First-principles data

Ag$_5$In$_2$Ga$_2$ intermetallic (space group C2/m) by DFT (r2SCAN) => formation energy 0.02 eV/atom
YAg$_2$ intermetallic (space group I4/mmm) by SCAN => formation energy -0.37 eV/atom [measured: formation enthalpy = -79.8 kJ/mol (high-temperature direct synthesis calorimetry)]
Sr3ScV2O9 (space group P-3m1) by r2SCAN+U => formation energy -3.13 eV/atom
cobalt copper telluride Co$_2$CuTe (space group P-3m1) by DFT (r2SCAN) => formation energy 0.05 eV/atom
Cs$_2$NiBrCl$_5$ (space group I4mm) by MS0 (remark: doubtful: it includes the strain energy of another functional's geometry) => formation energy -1.33 eV/atom
La3Pd4Zn4 (space group Immm) by DFT (r2SCAN) => formation energy -0.72 eV/atom
copper chromium titanium oxide CuCrTiO$_4$ (space group C222$_1$) by r2SCAN+U => formation energy -2.16 eV/atom
Zr$_4$InC$_2$P (space group P-6m2) by DFT (r2SCAN) => formation energy -1.02 eV/atom
VCu (space group P4/mmm) by TM => formation energy 0.13 eV/atom
A-La$_2$O$_3$ by DFT (r2SCAN) => formation energy -3.68 eV/atom [measured: formation enthalpy = -1793.7 kJ/mol (A-type, 298 K)]
C$_{10}$H$_{22}$PPt (space group P-1) by r2SCAN+rVV10 => formation energy -0.15 eV/atom
CoTi4Se8 (space group C2/m) by DFT (r2SCAN) => formation energy -1.20 eV/atom
Pd$_5$Al$_2$ intermetallic (space group C2/c) by DFT (r2SCAN) => formation energy -0.68 eV/atom
rubidium magnesium bismuth arsenide RbMg$_4$Bi$_2$As (space group P4/mmm) by r2SCAN+rVV10 => formation energy -0.57 eV/atom
scandium gallium iodide ScGaI$_4$ (space group C2/m) by r2SCAN+rVV10 => formation energy -1.02 eV/atom
rubidium cerium thorium selenide Rb$_3$Ce$_2$ThSe$_6$ (space group C2/m) by r2SCAN+rVV10 => formation energy -1.94 eV/atom
CoSn-type FeSn by DFT (r2SCAN) => formation energy 0.07 eV/atom
titanium vanadium carbide TiV$_2$C (space group Cmcm) by PET-OMat-S (machine-learned potential) => formation energy -0.40 eV/atom
Hf$_2$RuPd intermetallic (space group P4/mmm) by DFT-PBEsol => formation energy -0.67 eV/atom
titanium niobium boride Ti$_2$Nb$_5$B (space group Cmcm) by DFT (r2SCAN) => formation energy -0.18 eV/atom
Sr6AgGa (space group I4/mmm) by DFT (r2SCAN) => formation energy -0.17 eV/atom
CaZrTiIr2 (space group I-4m2) by DFT (r2SCAN) => formation energy -0.76 eV/atom
Sr4As2O (space group I4mm) by DFT-PBEsol => formation energy -1.65 eV/atom
corundum-type Rh$_2$O$_3$ by DFT (r2SCAN) => formation energy -0.89 eV/atom [measured: Rh2O3 (phase not stated): formation enthalpy = -383 kJ/mol (298 K)]